Computed values

TiGaAl<sub>4</sub> (#36) by r²SCAN => energy above hull 112 meV/atom, cohesive energy 3.83 eV/atom, states at Fermi level 0.48 per eV per atom, unenhanced Sommerfeld coefficient 6.84 mJ/(mol K²), density 3.94 g/cm³
Sr<sub>3</sub>RhAu (#14) by r²SCAN => energy above hull 22 meV/atom, cohesive energy 3.28 eV/atom, states at Fermi level 0.40 per eV per atom, unenhanced Sommerfeld coefficient 4.75 mJ/(mol K²), density 5.91 g/cm³, formation energy with spin-orbit coupling -0.430 eV/atom
BiNiO3 (R-3) by r²SCAN+U => energy above hull 143 meV/atom, states at Fermi level 0.27 per eV per atom, unenhanced Sommerfeld coefficient 3.15 mJ/(mol K²), density 8.35 g/cm³, formation energy with spin-orbit coupling -0.977 eV/atom
MgRuP (P-62m) by r²SCAN => energy above hull 43 meV/atom, cohesive energy 4.45 eV/atom, states at Fermi level 0.28 per eV per atom, unenhanced Sommerfeld coefficient 1.95 mJ/(mol K²), density 6.12 g/cm³
MnSn<sub>3</sub>Se<sub>4</sub> (#65) by r²SCAN+rVV10 => energy above hull 79 meV/atom, cohesive energy 3.60 eV/atom, states at Fermi level 0.004 per eV per atom, unenhanced Sommerfeld coefficient 0.08 mJ/(mol K²), density 6.02 g/cm³, formation energy with spin-orbit coupling -0.504 eV/atom
Mg<sub>3</sub>Zn<sub>2</sub>Ga (#65) by r²SCAN => energy above hull 77 meV/atom, cohesive energy 1.90 eV/atom, states at Fermi level 0.32 per eV per atom, unenhanced Sommerfeld coefficient 4.44 mJ/(mol K²), density 4.26 g/cm³
V<sub>12</sub>RhAl<sub>3</sub> (#47) by r²SCAN => energy above hull 70 meV/atom, cohesive energy 4.75 eV/atom, states at Fermi level 1.16 per eV per atom, unenhanced Sommerfeld coefficient 43.8 mJ/(mol K²), density 6.09 g/cm³
La6Sb2As3Se (C2/m) by r²SCAN+rVV10 => energy above hull 18 meV/atom, cohesive energy 5.39 eV/atom, states at Fermi level 0.22 per eV per atom, unenhanced Sommerfeld coefficient 6.1 mJ/(mol K²), density 6.17 g/cm³, formation energy with spin-orbit coupling -1.821 eV/atom
Mg16HfAl12 (R3m) by r²SCAN => energy above hull 39 meV/atom, cohesive energy 2.69 eV/atom, states at Fermi level 0.37 per eV per atom, unenhanced Sommerfeld coefficient 24.9 mJ/(mol K²), density 2.62 g/cm³, formation energy with spin-orbit coupling -0.036 eV/atom
ThCr2Si2-type BaRu<sub>2</sub>As<sub>2</sub> (#139) by r²SCAN => energy above hull 0.0 meV/atom, cohesive energy 4.89 eV/atom, states at Fermi level 0.34 per eV per atom, unenhanced Sommerfeld coefficient 4.00 mJ/(mol K²), density 7.56 g/cm³ [experiment: Sommerfeld coefficient = 4.9 mJ/(mol K²) (below 8 K, from the heat capacity, on a polycrystal)]
Al2AuIrTi2 (P-6m2) by r²SCAN => energy above hull 58 meV/atom, cohesive energy 5.24 eV/atom, states at Fermi level 0.43 per eV per atom, unenhanced Sommerfeld coefficient 6.12 mJ/(mol K²), density 9.57 g/cm³, formation energy with spin-orbit coupling -0.736 eV/atom
Ti<sub>6</sub>VAl<sub>5</sub> (#10) by r²SCAN => energy above hull 17 meV/atom, cohesive energy 4.60 eV/atom, states at Fermi level 0.57 per eV per atom, unenhanced Sommerfeld coefficient 16.1 mJ/(mol K²), density 4.05 g/cm³
LaMg<sub>2</sub>AgAu<sub>4</sub> (#166) by r²SCAN => energy above hull 93 meV/atom, cohesive energy 3.56 eV/atom, states at Fermi level 0.41 per eV per atom, unenhanced Sommerfeld coefficient 7.76 mJ/(mol K²), density 10.79 g/cm³, formation energy with spin-orbit coupling -0.576 eV/atom
CaCuSi3 (I4mm) by r²SCAN => energy above hull 100 meV/atom, cohesive energy 4.27 eV/atom, states at Fermi level 0.18 per eV per atom, unenhanced Sommerfeld coefficient 2.10 mJ/(mol K²), density 3.71 g/cm³
Sc<sub>5</sub>Ge<sub>2</sub>Te<sub>2</sub> (#64) by r²SCAN => energy above hull 30 meV/atom, cohesive energy 4.70 eV/atom, states at Fermi level 0.68 per eV per atom, unenhanced Sommerfeld coefficient 14.40 mJ/(mol K²), density 5.25 g/cm³, formation energy with spin-orbit coupling -1.094 eV/atom
ErZnTl (#194) by r²SCAN (remark: 4f levels left out) => energy above hull 60 meV/atom, states at Fermi level 0.48 per eV per atom, unenhanced Sommerfeld coefficient 3.39 mJ/(mol K²), density 10.9 g/cm³, formation energy with spin-orbit coupling -0.396 eV/atom
CaLa<sub>2</sub>Y<sub>6</sub> (#2) by r²SCAN => energy above hull 44 meV/atom, cohesive energy 3.81 eV/atom, states at Fermi level 0.99 per eV per atom, unenhanced Sommerfeld coefficient 20.97 mJ/(mol K²), density 4.46 g/cm³
Y<sub>4</sub>Co<sub>3</sub>In<sub>16</sub> (#123) by r²SCAN => energy above hull 34 meV/atom, cohesive energy 3.34 eV/atom, states at Fermi level 0.24 per eV per atom, unenhanced Sommerfeld coefficient 12.9 mJ/(mol K²), density 7.66 g/cm³
BaSr<sub>6</sub>Ca<sub>6</sub> (#191) by r²SCAN => energy above hull 67 meV/atom, cohesive energy 1.89 eV/atom, states at Fermi level 1.27 per eV per atom, unenhanced Sommerfeld coefficient 38.9 mJ/(mol K²), density 2.16 g/cm³
InZrTe<sub>2</sub> (#164) by r²SCAN+rVV10 => energy above hull 61 meV/atom, cohesive energy 4.14 eV/atom, states at Fermi level 0.40 per eV per atom, unenhanced Sommerfeld coefficient 3.80 mJ/(mol K²), density 6.48 g/cm³, formation energy with spin-orbit coupling -0.727 eV/atom
CaZnGa<sub>6</sub> (#123) by r²SCAN => energy above hull 19 meV/atom, cohesive energy 2.83 eV/atom, states at Fermi level 0.22 per eV per atom, unenhanced Sommerfeld coefficient 4.16 mJ/(mol K²), density 5.68 g/cm³
HfCrIn<sub>5</sub> (#123) by r²SCAN => energy above hull 85 meV/atom, cohesive energy 3.16 eV/atom, states at Fermi level 0.35 per eV per atom, unenhanced Sommerfeld coefficient 5.88 mJ/(mol K²), density 8.56 g/cm³, formation energy with spin-orbit coupling -0.044 eV/atom
Mg<sub>2</sub>Ir<sub>2</sub>P (#127) by r²SCAN => energy above hull 116 meV/atom, cohesive energy 4.70 eV/atom, states at Fermi level 0.47 per eV per atom, unenhanced Sommerfeld coefficient 5.55 mJ/(mol K²), density 9.63 g/cm³, formation energy with spin-orbit coupling -0.468 eV/atom
BaZn<sub>3</sub>Sb<sub>3</sub> (#176) by r²SCAN+rVV10 => energy above hull 103 meV/atom, cohesive energy 2.63 eV/atom, states at Fermi level 0.38 per eV per atom, unenhanced Sommerfeld coefficient 6.16 mJ/(mol K²), density 5.42 g/cm³, formation energy with spin-orbit coupling -0.395 eV/atom